## B3 ZnO, -1% biaxial strain parallel to (111)
HSE06@PBE results
calculated band gap: 2.47 eV
experimental value: unstrained ZnO (zinc blende, F-43m): band gap 3.27 eV

## PtS (space group #131), pressurized to 3 GPa
PBEsol+SOC results
calculated band gap: 0.43 eV
experimental value: PtS (tetragonal, B17, P42/mmc): band gap 0.64 eV (polycrystal, thermal gap, p-type)

## Cs2TiSe3 (space group #63)
DFT-HSE06 results
calculated band gap: 1.75 eV

## NaBiO2 (space group #15), +1.5% [001] uniaxial strain
mBJ results
calculated band gap: 1.94 eV

## B3 BeSe, pressurized to 5 GPa
DFT (LDA) results
calculated band gap: 2.27 eV
experimental value: BeSe (F-43m) at ambient pressure: band gap 4.0 eV

## Ta2RuCu (space group I4/mmm)
WC results
calculated band gap: 0.00 eV

## RbAuSe (space group #63)
DFT-HSE06 results
calculated band gap: 2.69 eV

## BN (space group #216), -1% biaxial strain parallel to (111)
HSE06@PBE results
calculated band gap: 5.85 eV
experimental value: unstrained BN (cubic, F-43m): band gap 6.4 eV

## Sr3AgFe2O8 (space group #25)
DFT-r2SCAN results
calculated band gap: 0.00 eV

## wurtzite MgTe (space group #186)
PBE+D3(BJ) results
calculated band gap: 2.51 eV
experimental value: band gap 3.49 eV (β, wurtzite, direct)

## orthorhombic PdS2
DFT-HSE06 results
calculated band gap: 1.19 eV
experimental value: band gap 0.7 eV

## ZrPtGe (space group #62)
r2SCAN+rVV10 results
calculated band gap: 0.00 eV